Simulation summary

[r2SCAN] KCO3 in C2: magnetization M = 0.00 μB per atom
[revPBE] NiAs-type CuSn: electronic density of states near the Fermi level (within about 0.2 eV) = 0.311 states/eV per atom, average Fermi velocity = 11.85 10⁵ m/s
[linear response in PBEsol] Ca2InN in Cmcm: electron-phonon coupling constant = 0.70
[r2SCAN+rVV10] SbTeI in P3m1: calculated density = 5.72 g/cm3, ΔE vs. competing phases = -27 meV atom⁻¹, cohesive energy = 2.51 eV per atom; vs measured: SbTeI (orthorhombic): density = 5.96 g/cm³ (X-ray density)
[r2SCAN] MoIrCo2 in P4/mmm, on the lattice of TaIrCo2: electronic density of states near the Fermi level (within about 0.2 eV) = 0.726 states/eV per atom, average Fermi velocity = 3.175 10⁵ m/s, degree of spin polarisation around E_F = 25.34 %, maximum local spin moment = 0.958 μB
[r2SCAN+rVV10] NaScPBr7 in P-1: calculated density = 3.56 g/cm3, ΔE vs. competing phases = 41 meV atom⁻¹, cohesive energy = 3.19 eV per atom
[PBEsol] NiAs-type PtBi in P63/mmc: calculated density = 14.83 g/cm3, average nearest-neighbor distance = 2.806 Å, cell parameter a = 4.364 Å, c = 5.487 Å, average Bi-site bond length (6 nearest neighbors) = 2.869 Å; vs measured: a = 4.31, c = 5.49 Å (NiAs type)
[PET-OMAD-S (machine-learned potential)] scheelite SrWO4 in I41/a: stiffness matrix element C44 = 29.98 GPa, Poisson's ratio (Voigt–Reuss–Hill average) = 0.310, polycrystalline longitudinal sound velocity = 4.131 km s⁻¹, polycrystalline transverse sound velocity = 2.169 km s⁻¹, θ_D from elastic constants = 296.7 K
[r2SCAN+rVV10] KTaSe3 in Pm-3m: electronic density of states near the Fermi level (within about 0.2 eV) = 0.379 states/eV per atom, arithmetic mean of the Voigt and Reuss shear moduli = 36.99 GPa, Hill-averaged Young's modulus = 95.29 GPa, stiffness matrix element C11 = 148.6 GPa, stiffness matrix element C12 = 38.22 GPa, stiffness matrix element C44 = 28.15 GPa
[optB86b-vdW] Li2SiN2 in I4/mmm: calculated E_g^dir = 1.672 eV
[PET-OMAD-S+D3(BJ) (machine-learned potential)] Sb2SSeTe in R3m, 2D sheet, number of layers: 3: cleaving energy = 0.71 J/m^2
[anisotropic Eliashberg theory in PBEsol] La2RhN3 in Immm: superconducting transition temperature from anisotropic Eliashberg theory = 0.0 K
[r2SCAN+rVV10] La3O3TeI in P4/nmm: shear modulus = 30 GPa, modulus of elasticity = 75 GPa
[PET-OMat-S (machine-learned potential)] NbRuAgAl in I-4m2: stiffness matrix element C11 = 171.1 GPa, stiffness matrix element C12 = 220.0 GPa, stiffness matrix element C13 = 126.0 GPa, stiffness matrix element C33 = 192.6 GPa, stiffness matrix element C44 = 42.47 GPa
[PBEsol] Pb3Sn2Se2Te3 in I4mm, +3% uniaxial strain parallel to [110] (remark: doubtful: the gap is so narrow that the bands may be inverted): reciprocal of the direction-averaged inverse hole effective mass = 0.174 m0
[HSE06] rock salt SrSe in Fm-3m, -2.4% biaxial strain parallel to (001): calculated bandgap = 2.90 eV; vs measured: unstrained SrSe (Fm-3m): band gap = 3.81 eV (single crystal, optical spectra)
[r2SCAN] RbSrFe4As4 in P4/mmm: shear modulus = 25 GPa, modulus of elasticity = 62 GPa
[PBE+D3(BJ)] 2H-SnS2 in P-3m1, 2D sheet, number of layers: 2: calculated E_g^dir = 1.717 eV; vs measured: bulk SnS2 (P-3m1): smallest direct gap = 2.88 eV (optical measurement)
[r2SCAN] RbCoH3 in Pm-3m: calculated density = 4.55 g/cm3, cohesive energy = 2.37 eV per atom, electronic DOS g(E_F) = 0.10 per eV per atom
[optB86b-vdW] PdCuSn2 in P-3m1: electronic density of states near the Fermi level (within about 0.2 eV) = 0.342 states/eV per atom, average Fermi velocity = 10.04 10⁵ m/s
[PBEsol] Al6P5N in P31m: electron band mass = 0.38 m0
[r2SCAN] K2S2O7 in C2/m: calculated density = 2.30 g/cm3, ΔE vs. competing phases = 80 meV atom⁻¹, cohesive energy = 4.23 eV per atom; vs measured: K2S2O7 (monoclinic, C2/c): density = 2.512 g/cm³
[HSE06] NaCdF3 in R3c: calculated bandgap = 5.59 eV
[r2SCAN] LaFe3Si2 in P6/mmm: largest local moment = 2.43 μB, saturation magnetisation μ_0M_s = 0.00 T, Fermi-level spin polarization magnitude = 0.0 %, energy by which FM order is favored over the best competing order = -96 meV per magnetic atom